Simulation summary

[r²SCAN+rVV10] a-As13Se48Te39 (remark: a learned potential made the glass): isochoric specific heat capacity from harmonic phonons at 100 K = 0.199 kJ/(kg K), isochoric specific heat capacity from harmonic phonons at 150 K = 0.226 kJ/(kg K), isochoric specific heat capacity from harmonic phonons at 200 K = 0.238 kJ/(kg K), isochoric specific heat capacity from harmonic phonons at 250 K = 0.244 kJ/(kg K), isochoric specific heat capacity from harmonic phonons at 300 K = 0.247 kJ/(kg K), isochoric specific heat capacity from harmonic phonons at 400 K = 0.251 kJ/(kg K)
[r²SCAN+rVV10] La7BBr12 in R-3, #148: mh* (ab plane) = 10 m_e, mh* (∥ c) = 2.1 m_e
[HSE06+SOC] MgHgSn2As4 in I-4: intrinsic σ/τ at 300 K = 0.00037 ×10¹⁸ per Ω m s, intrinsic σ/τ at 600 K = 0.056 ×10¹⁸ per Ω m s, intrinsic σ/τ at 900 K = 0.36 ×10¹⁸ per Ω m s
[HSE06] Ge (germanium), V_Ge-Si_Ge pair (remark: shallow levels aren't counted): maximum stable charge = 0 e, lowest stable q = -3 e
[HSE06+SOC] SnBa in Cmcm, #63: intrinsic a-axis conductivity normalised by the relaxation time τ at 300 K = 61 ×10¹⁸ per Ω m s, intrinsic a-axis conductivity normalised by the relaxation time τ at 600 K = 61 ×10¹⁸ per Ω m s, intrinsic a-axis conductivity normalised by the relaxation time τ at 900 K = 64 ×10¹⁸ per Ω m s, σbb/τ at zero doping and T = 300 K = 14 ×10¹⁸ per Ω m s, σbb/τ at zero doping and T = 600 K = 15 ×10¹⁸ per Ω m s, σbb/τ at zero doping and T = 900 K = 17 ×10¹⁸ per Ω m s
[r2SCAN] WRbCl6 in C2/c, #15: shear modulus = 6 GPa, Young's modulus (Y) = 15 GPa
[r2SCAN] K2SnS3 (potassium trithiostannate) in P-1, #2: density = 2.68 g cm⁻³, formation energy ΔEcp relative to the most competing phases = -10 meV/atom, cohesive energy of the solid = 3.40 eV per atom
[PBEsol] In2NiAg3Au2 in Amm2, #38: frequency of the lowest Γ-point optical mode (negative values denote imaginary frequencies) = 45.49 cm⁻¹
[r2SCAN] Sc3Na5Se4 in P-3m1, #164: atomic volume = 27.8 Å^3/atom
[HSE06] Na4MgS6C6N6 in P-31c, #163: calculated VBM–CBM gap = 5.41 eV
[r2SCAN] Zr2Se3 in P-31c: free-carrier plasma frequency = 2.62 eV, r.m.s. Fermi speed = 3.92 ×10⁵ m/s, ρλ = 29.0 ×10⁻¹⁶ Ω m², smallest intraband plasma frequency = 1.08 eV, largest principal plasma frequency = 3.12 eV, ρ0λ along the best axis = 20.7 ×10⁻¹⁶ Ω m²
[M06-HF] ordered Na0.5Rb0.5BiTe2 in C2, #5: calculated VBM–CBM gap = 5.99 eV
[r2SCAN] SrCoF6 in R-3m: calculated VBM–CBM gap = 0.73 eV
[r²SCAN+rVV10] GeO (germanium monoxide) in Pca21, #29: ratio of bulk to shear moduli (K/G) = 1.13, longitudinal speed of sound = 3.33 km s⁻¹, transverse acoustic velocity = 2.12 km s⁻¹, mean sound velocity vm = 2.33 km s⁻¹, ΘD = 277 K, minimum lattice thermal conductivity = 0.67 W m-1 K-1
[PBEsol0] LiO (lithium peroxide) in P-62m, #189, +1% uniaxial strain along [1-100]: calculated Eg^dir = 5.775 eV; vs measured: unstrained LiO (P63/mmc): optical gap 3.0 eV (powder, 295 K, UV/Vis diffuse reflectance)
[r²SCAN+rVV10] RbBaTaS4 in P21/m: average Rb Bader charge = 0.84 e, average Ba Bader charge = 1.51 e, average Ta Bader charge = 2.03 e, average S Bader charge = -1.10 e
[r2SCAN] PtNi in P-6m2, #187: spectral reflectance R(λ) at 450 nm = 64 %, spectral reflectance R(λ) at 550 nm = 70 %, spectral reflectance R(λ) at 633 nm = 74 %, spectral reflectance R(λ) at 650 nm = 74 %
[r2SCAN] Co2MnHf8 in C2/m, #12: DOS at EF with SOC = 0.73 per eV per atom, cohesive energy including spin-orbit coupling = 5.58 eV per atom
[r2SCAN] ordered Sc0.25Al0.75N in Cm, #8, at 300 K: frequency at 50% cumulative lattice thermal conductivity = 143 cm⁻¹, frequency at 90% cumulative lattice thermal conductivity = 337 cm⁻¹
[r²SCAN+D3(BJ)] Si5C7 in Pmm2, #25, V_Si^× (site 2 of 5), 48-atom cell, Si-rich: formation energy E_f = -0.85 eV
[r²SCAN with HSE06 band edges] MgSrBaSi2O7 in P21, #4, K_Ba (remark: further charges may be stable): unpaired electron count at charge 0 = 1, unpaired electron count at charge -1 = 0.00
[r²SCAN+SOC] Al3Pd in Pnma, #62, Sn_Al (9-fold site), 1 in 24 (remark: doubtful: it includes the strain energy of another functional's geometry): substitutional energy = 0.68 eV
[r2SCAN] Na4Sc3SbSe8 in R-3m, 121Sb Mössbauer spectrum: Sb Mössbauer isomer shift with respect to InSb = -8.19 mm/s, nuclear quadrupole coupling constant of antimony = 0.95 mm/s, EFG tensor eigenvalue Vzz for Sb = -2.16 ×10²¹ V/m², EFG asymmetry parameter η at the Sb site = 0.00
[r²SCAN+rVV10] Bi2ErO4I in P4/mmm, #123: bulk modulus B0 = 79 GPa
[r²SCAN+rVV10 with HSE06 band edges] V (110) contact to ML PdSe2 (remark: the sheet didn't stay whole; this method failed a lab check: a barrier's change between two contacts, against spectra): n-type barrier height = 1.105 eV, p-type barrier height = 1.14 eV
[r²SCAN+rVV10] BiBaSb in P21/m, #11: atomic volume = 36.3 Å^3/atom
[r2SCAN] ZnCo4Ti3 in R-3m, #166: ΔEf = -0.36 eV per atom
[r²SCAN+rVV10] a-SiCaYOxNy (Si:Ca:Y = 72:17:11, O:N = 80:20) (remark: a learned potential made the glass): isochoric specific heat capacity from harmonic phonons at 500 K = 0.851 kJ/(kg K), isochoric specific heat capacity from harmonic phonons at 600 K = 0.901 kJ/(kg K)
[DD-RSH-CAM] AlBO3 in Cmcm: calculated DD-RSH-CAM minimum direct gap minus fundamental gap = 0.44 eV
[r²SCAN+rVV10] ordered W0.5Mo0.5Se2(10-15) surface in P-6m2, #187 (remark: may be polar): surface formation energy = 1.34 J/m²
[rev-vdW-DF2] RhTaP(010) surface in Pnma, #62, 5.6 Å film: WF = 4.91 eV
[HSE06] ZnPaF6 in Fm-3m: calculated minimum direct band gap = 3.56 eV